First-principles data

We ran hybrid DFT (HSE06) on the LaOS (110) surface in Cmce (La termination above S, from the bulk band edges) and found that its E_vac − E_CBM is 1.2 eV.
When the (010) surface of BaMnS2 in Cmcm (ending in S over Ba, from the bulk band edges) is calculated with r2SCAN+rVV10, the E_vac − E_CBM is 3.5 eV.
We ran r2SCAN+rVV10 on the Ca4P2Te (110) surface in I-42d (a half-occupied layer of Te termination above Ca, from the bulk band edges) and found that its E_vac − E_CBM is 2.2 eV.
We ran r2SCAN+rVV10 on the (010) surface of C2H4O6P2Sn2 in P21/c (ending in O over O and Sn, from the bulk band edges) and found that its E_vac − E_CBM is 1.5 eV.
When the Sb2S6O21 (001) surface in P-1 (O termination above O and S, from the bulk band edges) is calculated with r2SCAN+rVV10, the E_vac − E_CBM is 4.2 eV.
We ran hybrid DFT (HSE06) on the (001) surface of GdTa3O9 in P21/m (ending in 2 O over Gd, from the bulk band edges) and found that its E_vac − E_CBM is 2.9 eV.
When the Na6OTe2 (10-10) surface in P-3m1 (11.8 Å film) is calculated with MS0, the E_vac − E_CBM is 2.9 eV.
When the Ba4Nb2O9 (10-10) surface in P63/m (2 Ba (out of Ba2Nb2) termination above 2 O, O, O, 2 Nb (out of Ba2Nb2) and 2 O, from the bulk band edges) is calculated with hybrid DFT (HSE06), the E_vac − E_CBM is -0.4 eV.
When the BaZrWN4 (100) surface in P21/m (10.9 Å film) is calculated with HSE12s, the E_vac − E_CBM is 3.0 eV.
When the V2Fe3Ge2 (10-11) surface in R3m (a half-occupied layer of Ge termination above V, from the bulk band edges) is calculated with hybrid DFT (HSE06), the E_vac − E_CBM is 3.4 eV.
When the (100) surface of Cs2RhF4Cl2 in I4/mmm (6.9 Å film) is calculated with WC, the E_vac − E_CBM is 5.7 eV.
We ran hybrid DFT (HSE06) on the InGaO3 II (0001) surface (a half-occupied layer of GaO termination above O, from the bulk band edges) and found that its E_vac − E_CBM is 4.7 eV.
We ran MVS on the Ga3Al2P4Sb (010) surface in Imm2 (4.0 Å film) and found that its E_vac − E_CBM is 3.5 eV.
When a 2D slab of Sr2TeBr2 in R-3m (2 layers) is calculated with DFT (r2SCAN), the E_vac − E_CBM is 2.8 eV.
When the Lu2CdS4 (111) surface in Fd-3m (a half-occupied layer of Lu termination above Cd, from the bulk band edges) is calculated with DFT (r2SCAN), the E_vac − E_CBM is 3.3 eV.
We ran DFT (LDA) on the Sr2SbBr (101) surface in I41/amd (5.8 Å film) and found that its E_vac − E_CBM is 1.4 eV.
When the rock-salt tin selenide (110) surface in Fm-3m (8.4 Å film) is calculated with HSE03, the E_vac − E_CBM is 3.7 eV. In the lab, SnSe (orthorhombic (GeS-type, Pnma)) shows a surface electron affinity of 4.03 eV ((100) face, photoemission plus optical absorption).
We ran r2SCAN+U on the Cs2V5O13 (110) surface in I4mm (O termination above O, a half-occupied layer of Cs, V and 2 O, from the bulk band edges) and found that its E_vac − E_CBM is 4.4 eV.
We ran HSE12 on the (001) face of Ag2SO3 (silver sulfite) in P21/c (4.7 Å film) and found that its E_vac − E_CBM is 2.8 eV.
When the AgCd2AlTe4 (101) surface in I-42m (a half-occupied layer of Ag termination above Te, from the bulk band edges) is calculated with r2SCAN+rVV10, the E_vac − E_CBM is 4.0 eV.
We ran hybrid DFT (HSE06) on the Al4SbAs3 (100) surface in P-43m (a half-occupied layer of Al termination above SbAs, from the bulk band edges) and found that its E_vac − E_CBM is 4.1 eV.
We ran hybrid DFT (HSE06) on the (11-20) surface of RbLiPbCl6 in P312 (13.2 Å film) and found that its E_vac − E_CBM is 5.9 eV.
When the (001) surface of AgBi3S5 in C2/m (ending in half a plane of Ag over S, from the bulk band edges) is calculated with DFT (r2SCAN), the E_vac − E_CBM is 4.2 eV.
We ran hybrid DFT (HSE06) on the (20-1) surface of Ba2Nb6O15(TeO3)2 in C2/m (ending in half a plane of O over 3 O, from the bulk band edges) and found that its E_vac − E_CBM is 4.3 eV.